Simulation summary

formula & space group & system & method & result & measured \\
\hline
CdPb$_{4}$Te$_{5}$ & #139 & - & HSE06 & calculated lowest direct bandgap 1.335 eV & - \\
InAlSb$_{2}$ & #160 & uniaxially strained by -0.8% along [11$\bar{2}$0] & HSEsol & calculated lowest direct bandgap 0.928 eV & - \\
Na$_{2}$ZnBr$_{4}$ & #65 & - & HSEsol & calculated lowest direct bandgap 4.389 eV & - \\
Ag$_{2}$SbAlSe$_{4}$ & #40 & - & EV93 & calculated lowest direct bandgap 0.550 eV & - \\
ZrAuIn & #216 & - & TASK & calculated lowest direct bandgap 1.029 eV & - \\
C$_{4}$H$_{12}$I$_{4}$N$_{2}$ & #2 & - & DD-RSH-CAM & calculated lowest direct bandgap 3.562 eV & - \\
Hf$_{2}$Pt$_{2}$S$_{3}$Se$_{5}$ & #6 & - & r2SCAN+rVV10 & calculated lowest direct bandgap 0.635 eV & - \\
vacancy-ordered double perovskite rubidium hexachloroplatinate(IV) & #225 & - & HSE06@PBE & calculated lowest direct bandgap 3.245 eV & - \\
vanadium(V) oxide (V$_{2}$O$_{5}$) & #55 & under +4.5% shear between [010] and [001] & r2SCAN & calculated lowest direct bandgap 1.600 eV & unstrained V2O5 (Pmmn): smallest direct gap = 2.3 eV (powder, diffuse reflectance) \\
alpha-quartz germania & - & uniaxially strained by -1.6% along [1$\bar{1}$00] & HSE12s & calculated lowest direct bandgap 5.937 eV & unstrained GeO2 (hexagonal, quartz type, P3121): band gap = 6.6 eV \\
C$_{8}$H$_{6}$Te$_{2}$ & #14 & - & TPSSh & calculated lowest direct bandgap 2.621 eV & - \\
CuAl$_{3}$P$_{2}$Se$_{2}$ & #115 & (001) in-plane biaxial strain of +1% & M06-SX & calculated lowest direct bandgap 2.105 eV & - \\
C$_{6}$H$_{4}$ClNO$_{2}$ & #1 & at a pressure of 4 GPa & HSE06+D3(BJ) & calculated lowest direct bandgap 4.226 eV & - \\
Sr$_{3}$In$_{3}$Ge$_{2}$NbO$_{14}$ & #150 & - & r2SCAN0 & calculated lowest direct bandgap 5.533 eV & - \\
Cd$_{2}$MgSTe$_{2}$ & #156 & - & PBEsol+D3(BJ) & calculated lowest direct bandgap 0.478 eV & - \\
Te2Se & P63mc & +1% uniaxial strain along [1-100] & evGW0@PBEsol & calculated lowest direct bandgap 0.753 eV & - \\
Mg$_{2}$MoO$_{5}$ & #63 & - & RS-DDH & calculated lowest direct bandgap 3.909 eV; median energy of optical transitions 7.282 eV & - \\
Ca2H3Br & P-3m1 & - & LDA & calculated lowest direct bandgap 1.539 eV & - \\
HP3-silicon disulfide & - & biaxially strained by +1.6% in the (110) plane, cell otherwise fixed & SOGGA11 & calculated lowest direct bandgap 3.463 eV & - \\
BaCa$_{3}$Te$_{4}$ & #221 & - & r2SCANh & calculated lowest direct bandgap 2.452 eV & - \\
In$_{4}$PAsSb$_{2}$ & #115 & - & HSE06 & calculated lowest direct bandgap 0.261 eV & - \\
O$_{2}$BrF & #9 & at a pressure of 2 GPa & DD-RSH-CAM & calculated lowest direct bandgap 6.322 eV & - \\
CsLaSn$_{2}$O$_{6}$ & #123 & - & HSE06 & calculated lowest direct bandgap 2.884 eV & - \\
Ag2CdO4 & I41/a & - & HSE06 & calculated lowest direct bandgap 2.124 eV & - \\
silver aluminium sulfide (AgAlS$_{2}$) & #166 & - & HSE06 & calculated lowest direct bandgap 3.229 eV & AgAlS2 (I-42d): band gap = 3.19 eV (the energy of the direct band-edge exciton, at 300 K, by thermoreflectance spectroscopy, on a single crystal) \\
magnesium diphosphate (Mg$_{2}$P$_{2}$O$_{7}$) & #14 & in the Fe$_{2}$P$_{2}$O$_{7}$ lattice & r2SCAN0 & calculated lowest direct bandgap 8.709 eV & - \\
Mg2GeZn2O5 & R3m & - & HSE06 & calculated lowest direct bandgap 1.734 eV; hole effective mass (harmonic mean over directions) 2.542 m_e & - \\
BaHfAs$_{2}$O$_{8}$ & #164 & - & DD-RSH-CAM & calculated lowest direct bandgap 7.978 eV; median energy of optical transitions 14.13 eV & - \\
CdTiN$_{2}$ & #33 & - & HSE06 & calculated lowest direct bandgap 3.570 eV & - \\
MgHgS$_{2}$ & #12 & in the MgHgSe$_{2}$ lattice & GW (G0W0@PBEsol) & calculated lowest direct bandgap 2.863 eV & - \\
CdAl$_{4}$SbAs$_{3}$Se & #6 & (100) in-plane biaxial strain of +0.75% & PBE0-1/3 & calculated lowest direct bandgap 2.791 eV & - \\
Li$_{7}$TaO$_{6}$ & #146 & (10$\bar{1}$0) in-plane biaxial strain of +0.5% & r2SCAN-L & calculated lowest direct bandgap 4.897 eV & - \\